When YSF (hexagonal β, P63/mmc, Z = 4, single crystal, X-ray diffraction) is measured, the cell volume V is 238.5 Å³.
Researchers measured ZnGa2O4 (spinel, Fd-3m, 56 atoms per cell) and found that its cell volume V is 577.6 Å³.
Researchers measured Ni2Mo3O8 (P63mc, Z = 2, 15 K, neutron powder diffraction) and found that its cell volume V is 282.1 Å³.
Researchers measured ZrH16C6N2Cl4 (Pna21, Z = 4, 203 K, diffraction) and found that its cell volume V is 1354 Å³.